Simulation summary

2H-WSe2 (P63/mmc) by r²SCAN+rVV10 => theoretical minimum direct band gap 1.61 eV, theoretical band gap including spin-orbit coupling 1.04 eV [experiment: smallest direct gap 1.62 eV (spectroscopic ellipsometry), band gap 1.2 eV (indirect)]
orthorhombic Ba3PdAs2 (Pnma) by r²SCAN+rVV10 => E_hull 2 meV per atom, energy of cohesion 4.07 eV per atom, ρ 5.91 g/cc
(110)-oriented tetragonal NbMoCr2C2 surface (P4mm), film 8.6 angstroms in thickness by TM (remark: doubtful: it includes the strain energy of another functional's geometry) => γ_surf 2.18 J/m²
cubic Y2O3 (Ia-3), zirconium substituting for yttrium (Zr_Y), site at 0 0 0, multiplicity 8, Wyckoff letter a by HSE (remark: further charges may be stable) => zero-phonon energy for hole capture at a centre of charge 0 5.04 eV, Franck–Condon shift for hole capture at charge 0 1.17 eV, avg. phonon energy (h⁺ capture at q = 0) 57 meV, lower bound on the electron–phonon coupling strength (Huang–Rhys S) for hole capture at defect charge 0 20.4, classical hole capture barrier (q = 0) 3.22 eV, PL peak position for radiative hole capture by the 0 charge state 3.88 eV
Nb4Rh5As5 (I-4) by r²SCAN => conduction-band effective mass 0.60 m_0
CuGaTeS (I212121) by r²SCAN shifted to the HSE06 gap => index of refraction along a at a wavelength of 589 nm 3.38, refractive index at 589 nm for light polarized along b 3.36, refractive index for 589 nm light polarised parallel to the c-axis 3.34
tetragonal MgCrSe2 (P4/mmm) by r²SCAN (remark: metallic, and in good metals electrons carry most of the heat) => K/G 1.59, longitudinal elastic wave velocity (v_l) 5.24 km s⁻¹, speed of sound (transverse waves) 3.07 km s⁻¹, average acoustic velocity 3.40 km s⁻¹, Debye temperature 375 K, minimum lattice contribution to the thermal conductivity 0.87 W/(m·K)
tetragonal PdCuAg (I4mm) by r²SCAN => rigidity modulus 39.6 GPa, Young modulus 109 GPa, transverse contraction ratio 0.37, ρ 10.6 g/cc, bulk modulus 144 GPa, A_U 5.5
orthorhombic BaNiCuAl5 (Imm2) by r²SCAN => unscreened free-electron (Drude) plasma energy 4.83 eV, minimum unscreened plasma energy over polarizations 4.29 eV, lowest plasmon frequency 12.61 eV, absorptance averaged over the solar spectrum in the opaque limit 41 %, daylight transmittance of a 10 nm film 19 %, hyperbolic bandwidth 0.00 eV
monoclinic MgHg(SO4)2 (C2/m) by HSE => theoretical minimum direct band gap 4.80 eV, theoretical band gap including spin-orbit coupling 4.59 eV, theoretical minimum vertical band gap in the presence of SOC 4.81 eV
monoclinic Ba4Ca3MgSi4 (Pm) by r²SCAN => magnetic moment 0.00 μ_B/atom
KAu(IO3)4 (C2), K on Au's site, in equilibrium with the phases into which the crystal would decompose by r²SCAN with HSE06 band edges => E_f(q = 0, E_F = E_VBM) 2.61 eV, E_f(q = -2, E_F = E_VBM) 6.26 eV
rhombohedral CrTiN2 (R-3m) by r²SCAN => rigidity modulus 193 GPa, Young modulus 472 GPa
rhombohedral Sc2Se2Te (R-3m) by r²SCAN+rVV10 => lowest zone-center optical phonon frequency (negative if imaginary) 63.96 cm-1
monoclinic C16H17ClO2Sn (Cc) by r²SCAN+rVV10 => elastic tensor component C46 0.5 GPa
trigonal Ir2Au (P-3m1) by Eliashberg theory (on r²SCAN's linear response, with PBEsol's spin-orbit correction) => Sommerfeld constant from r2SCAN with any spin-orbit coupling correction included 7.73 mJ/(mol K²), superconducting transition temperature from anisotropic Eliashberg theory in r2SCAN, including any correction for spin-orbit coupling 0.3 K, electron-phonon coupling constant λ 0.38, isotropic Eliashberg T_c 0.0 K, λ⟨ω²⟩ (r2SCAN, with any SOC correction) 94 meV², r2SCAN logarithmically averaged phonon energy ħω_log, with the spin-orbit coupling correction if any 14.6 meV
tetragonal CeAcB12 (P4/mmm) by r²SCAN => average QTAIM charge of Ce 1.73 e, average QTAIM charge of Ac 1.91 e, average QTAIM charge of B -0.30 e
tetragonal NbPt5Al (P4/mmm) by r²SCAN => theoretical band gap including spin-orbit coupling 0.00 eV
Lu2MnO2Se2 (P-4m2) by r²SCAN => V_zz at the Lu nucleus 18.9 ×10²¹ V/m², η of the EFG at Lu 0.13, size of the Lu NMR quadrupolar coupling C_Q 1594 MHz, highest Lu NQR frequency 341 MHz, V_zz at the Mn nucleus -2.02 ×10²¹ V/m², η of the EFG at Mn 0.00
La5In4Ga (P4/mmm) by r²SCAN => plasma frequency 3.05 eV, square root of the mean-square Fermi velocity 4.87 ×10⁵ m/s, interconnect figure of merit ρλ 34.1 ×10⁻¹⁶ Ω m², smallest intraband plasma frequency 2.77 eV, maximum plasma frequency 3.18 eV, ρλ product along the best axis 30.4 ×10⁻¹⁶ Ω m²
tetragonal AgZn3O4 (P42/mmc) by r²SCAN => ρ 6.09 g/cc, signed distance to the hull of all other phases (positive above) 27 meV per atom, energy of cohesion 3.55 eV per atom
monoclinic Si2C3 (C2/m), uniaxial [100] strain of +1% by GGA-PBEsol => hole effective mass (harmonic mean over directions) 0.420 m_0, energy relative to the unstrained structure 1.195 meV per atom, uniaxial stress σ (positive in tension) 3.955 GPa
trigonal LaAlNpO6 (P-31c) by r²SCAN+U => depth of the other spin channel's band edge below the valence band maximum 0.14 eV, E_CBM(opposite spin) − E_CBM 0.20 eV
tetragonal InTe (I4/mcm), -2.4% equibiaxial strain in (100) by BEEF-vdW => theoretical smallest valence-to-conduction band gap at the same k-point 0.182 eV [experiment: unstrained InTe (tetragonal TlSe-type, I4/mcm): band gap 0.4 eV (77 K, scanning tunnelling spectroscopy)]